Calculations on ordered Mn2HgSe0.5Te2.5 (Cm) with MACE-MPA-0 (machine-learned potential) yield a bulk modulus of 40 GPa.

Calculations on Cu3Mg5TaN6 (C2) with r2SCAN meta-GGA yield a net magnetic moment of 0.00 μB per atom.

With r2SCAN meta-GGA, we obtain for Sr2PtO3 (Immm) a shear modulus of 64.2 GPa, a Young's modulus of 162 GPa, a Poisson ratio of 0.26, a density of 7.59 g/cm³, a hydrostatic bulk modulus of 106 GPa and a universal anisotropy index of 1.4.

Calculations on B3 magnesium telluride ([111] axis strained uniaxially by -1.5%) with PET-MAD-S 1.6 (machine-learned potential) yield a volume of 33.5 Å³ per atom. Experimentally, unstrained MgTe (P63mc) has a volume of 33.00 Å³/atom (diffraction).

Calculations on Ga2O3 (P63/mmc) with r2SCAN meta-GGA yield an electrons per atom (filled shells, Ga 4s) of 0.5, a band centre from the valence band top (filled shells, Ga 4s) of -5.56 eV, an electrons per atom (filled shells, Ga 4p) of 0.7, a band centre from the valence band top (filled shells, Ga 4p) of -3.42 eV, an electrons per atom (filled shells, O 2p) of 4.9 and a band centre from the valence band top (filled shells, O 2p) of -2.41 eV.

With Meep, on r2SCAN+rVV10, we obtain for Li2BaMg2Ge2 (R-3m) a wire-grid extinction ratio at 248 nm of 22.6 dB and a wire-grid transmittance at 248 nm of 51 %.

Calculations on F on Se's site in Mg4TeSe3 (R3m) (site 3a at 0 0 0.81) with r2SCAN+rVV10 with HSE06 band edges yield a transition level above valence band (+1/0) of 1.84 eV, a transition level below conduction band (+1/0) of 0.61 eV, a transition level above valence band (0/-1) of 2.11 eV and a transition level below conduction band (0/-1) of 0.34 eV.

Calculations on CrSiSe2F (P4/mmm) with HSE06 hybrid DFT yield a theoretical band gap of 0.00 eV.

With SCAN, we obtain for ordered WSe1.25S0.25Te0.5 (Cm) (remark: doubtful: it includes the strain energy of another functional's geometry) an energy of mixing from W2S3Te and W2Se3Te in the Imm2 structure of 4.515 meV/atom.

With AMSET (on r2SCAN's bands), we obtain for Na3WSb3Te2O18 (P321) (wavelength: 248, thickness: 2000, diameter: 80, bias: 5, gap: HSE06, bands: semilocal) a mobility of electrons in the photodiode of 16.3 cm²/(V s) and a mobility of holes in the photodiode of 1.8 cm²/(V s).

Calculations on CaMo2O4 (Pmmn) (at 300 K) with r2SCAN+U yield a median speed (heat carriers along the worst direction) of 2.4 km/s and a median lifetime (heat carriers along the worst direction) of 15 ps.

With r2SCAN+rVV10, we obtain for ordered Rb0.5K0.5Cl (R-3m) an energy above hull of 5 meV/atom, a cohesive energy of 3.37 eV/atom and a density of 2.49 g/cm³. As measured, Rb0.5K0.5Cl (alloy, rock salt, Fm-3m) has a density of 2.434 g/cm³ (300 K, X-ray density).